Simulation summary

r2SCAN+U run on monoclinic Dy2NiMnO6 (P21/c) (remark: 4f levels left out) finished: theoretical least direct gap = 2.34 eV
DFT-HSE06 run on triclinic CuSe2 (copper diselenide) (P1) finished: theoretical least direct gap = 0.68 eV, theoretical band gap with spin-orbit coupling = 0.50 eV [lab value: CuSe2 (phase not stated): band gap = 0 eV (a metal, no gap)]
r2SCAN+rVV10 run on NaPbLaCl6 (P-31c) finished: theoretical least direct gap = 4.32 eV, theoretical band gap with spin-orbit coupling = 3.62 eV
DFT-HSE06 run on monoclinic YBiW2O9 (C2/c) finished: theoretical least direct gap = 5.25 eV, theoretical band gap with spin-orbit coupling = 4.85 eV
r2SCAN+rVV10 run on NaHgPS4 (I-4) finished: theoretical least direct gap = 2.96 eV, theoretical band gap with spin-orbit coupling = 2.61 eV
r2SCAN+U run on MnSnGeO6 (P312) finished: theoretical least direct gap = 2.48 eV, theoretical band gap with spin-orbit coupling = 2.40 eV
r2SCANh run on orthorhombic SrTe2O7 (P212121) finished: theoretical least direct gap = 3.31 eV, density = 5.12 g/cm³, energy above competing phases = 48 meV/atom
DFT-HSE06 run on monoclinic CdMnV2O7 (C2) finished: theoretical least direct gap = 2.98 eV
DFT-r2SCAN run on monoclinic FeCr2SeS3 (Cm) finished: theoretical least direct gap = 0.14 eV
DFT-HSE06 run on tetragonal RbTaN2 (I-42d) finished: theoretical least direct gap = 3.47 eV, theoretical band gap with spin-orbit coupling = 3.42 eV, theoretical least direct gap with spin-orbit coupling = 3.43 eV [lab value: RbTaN2 (Pbca): band gap = 2.5 eV (powder, diffuse reflectance)]
DFT-HSE06 run on Li3TbP2 (P-3m1) (remark: 4f levels left out) finished: theoretical least direct gap = 1.70 eV
DFT-HSE06 run on tetragonal LaOSe (I41/acd) finished: theoretical least direct gap = 2.28 eV
DFT-r2SCAN run on monoclinic CaGdAl3O7 (P21) finished: theoretical least direct gap = 4.92 eV
DFT-HSE06 run on monoclinic Ti2O3 (titanium(III) oxide) (C2/m) finished: theoretical least direct gap = 1.89 eV
DFT-r2SCAN run on monoclinic Ag3AsS3 (silver thioarsenite) (C2/c) finished: theoretical least direct gap = 2.02 eV [lab value: Ag3AsS3 (R3c): smallest direct gap = 2.17 eV (optical absorption)]
DFT-HSE06 run on monoclinic Na2InTiS4 (P2/m) finished: theoretical least direct gap = 1.74 eV
DFT-HSE06 run on Cu4HfSe4 (I-42m) finished: theoretical least direct gap = 2.44 eV, theoretical band gap with spin-orbit coupling = 2.41 eV, theoretical least direct gap with spin-orbit coupling = 2.41 eV
r2SCAN+rVV10 run on rhombohedral Pb3Sb2Te2S4 (R-3m) finished: theoretical least direct gap = 0.41 eV, theoretical band gap with spin-orbit coupling = 0.07 eV
DFT-HSE06 run on monoclinic Zn2Be11S12 (C2) finished: theoretical least direct gap = 2.34 eV
r2SCAN+rVV10 run on SrNi(CN)4·5H2O (C2/m) finished: theoretical least direct gap = 2.12 eV
GW (G₀W₀@r2SCAN) run on rhombohedral SiAsSe3 (R-3) finished: theoretical least direct gap = 2.18 eV, quasiparticle weight at valence top = 0.77, quasiparticle weight at conduction bottom = 0.78, theoretical band gap with spin-orbit coupling = 2.01 eV, theoretical least direct gap with spin-orbit coupling = 2.14 eV
DFT-HSE06 run on monoclinic Se2S (P2/c) finished: theoretical least direct gap = 1.75 eV
vdW-DF2 run on orthorhombic Ba2InSbSe5 (Cmc21) finished: theoretical least direct gap = 0.86 eV
r2SCAN+rVV10 run on trigonal C7H3N2NaO6 (P3121) finished: theoretical least direct gap = 2.28 eV